Simulation summary

## Ir$_{2}$LaGeP (space group P4/nmm)
r2SCAN results
remark: metallic, and in good metals electrons carry most of the heat
bulk over shear modulus: 2.43
longitudinal sound speed: 4.84 km/s
transverse sound speed: 2.50 km/s
mean sound speed: 2.79 km/s
Debye temperature: 320 K
minimum lattice thermal conductivity: 0.81 W/(m K)

## Pt7Ni (space group I4/mmm)
SevenNet-l3i5 (machine-learned potential) results
remark: not the ground state
shear modulus (Hill average): 66.61 GPa
Young's modulus (Hill average): 183.4 GPa
highest zone-centre vibration of the computed cell: 172.5 cm⁻¹
Poisson's ratio (Hill average): 0.377
longitudinal speed of sound in a polycrystal: 4.170 km/s
transverse speed of sound in a polycrystal: 1.854 km/s

## tetragonal cadmium germanium arsenide (110) on tetragonal AlInAs$_{2}$(100) [zincblende (110)]
r2SCAN+rVV10 results
work of separation: 1.54 J/m²
shortest distance across: 2.43 Å
interface dipole: -0.09 eV

## Li2MnUTe4 (space group P2/m)
HSE06 results
calculated band gap: 1.08 eV

## InRb$_{6}$P$_{3}$S$_{14}$ (space group C2/c), As at the S position, Wyck. 8f, x/a = 0.13, y/b = 0.39, z/c = 0.24
r2SCAN+rVV10 with HSE06 band edges results
emission width at 300 K (hole capture at charge -1): 0.40 eV

## LaTiTaO6 (space group Pna21)
r2SCAN results
largest longitudinal e: 3.42 C/m²
largest longitudinal d: 10.9 pC/N
largest shear d: 11.8 pC/N
size of hydrostatic d: 6.0 pC/N
largest longitudinal g: 8.1 mV m/N
largest thickness coupling k2: 2.4 %

## C$_{13}$H$_{11}$ClF$_{2}$N$_{2}$O$_{3}$ (space group P$\bar{1}$)
r2SCAN+rVV10 shifted to the HSE06 gap results
refractive index at long wavelengths: 1.75
electronic permittivity: 3.07
refractive index at 589 nm: 1.82
birefringence at long wavelengths: 0.468
birefringence at 589 nm: 0.577
Abbe number: 14

## C$_{10}$H$_{14}$O$_{4}$Pt (space group P$\bar{1}$)
HSE12 results
remark: doubtful
mean electron mass: 2.49 electron masses

## V$_{3}$CoO$_{8}$ (space group Iba2)
r2SCAN+U shifted to the HSE06 gap results
refractive index at long wavelengths: 2.21
electronic permittivity: 4.87
refractive index at 589 nm: 2.31
birefringence at long wavelengths: 0.094
birefringence at 589 nm: 0.108
Abbe number: 15

## CsCl-type TlI (space group Pm$\bar{3}$m)
GW (G0W0@r2SCAN) results
calculated least direct gap: 3.21 eV
quasiparticle weight at valence top: 0.78
quasiparticle weight at conduction bottom: 0.81
calculated band gap with spin-orbit coupling: 1.97 eV
calculated least direct gap with spin-orbit coupling: 2.82 eV
measured: TlI (Cmcm): band gap = 2.8 eV, band gap = 2.87 eV (single crystal, 2 K, polarised reflectance)

## Pu$_{2}$LaK$_{3}$S$_{6}$ (space group C2/m)
r2SCAN+rVV10 shifted to the HSE06 gap results
refractive index at 589 nm (nearly perpendicular to the ab plane): 2.06
refractive index at 589 nm (at 5° from a): 2.29
refractive index at 589 nm (along b): 2.32

## Mn$_{2}$Sr$_{2}$BaSi$_{4}$O$_{14}$ (space group C2)
r2SCAN+U shifted to the HSE06 gap results
refractive index at 589 nm (nearly perpendicular to the bc plane): 1.76
refractive index at 589 nm (along b): 1.76
refractive index at 589 nm (at 5° from c): 1.83
measured: refractive index = 1.814 (taikanite, at 589 nm, greatest principal value)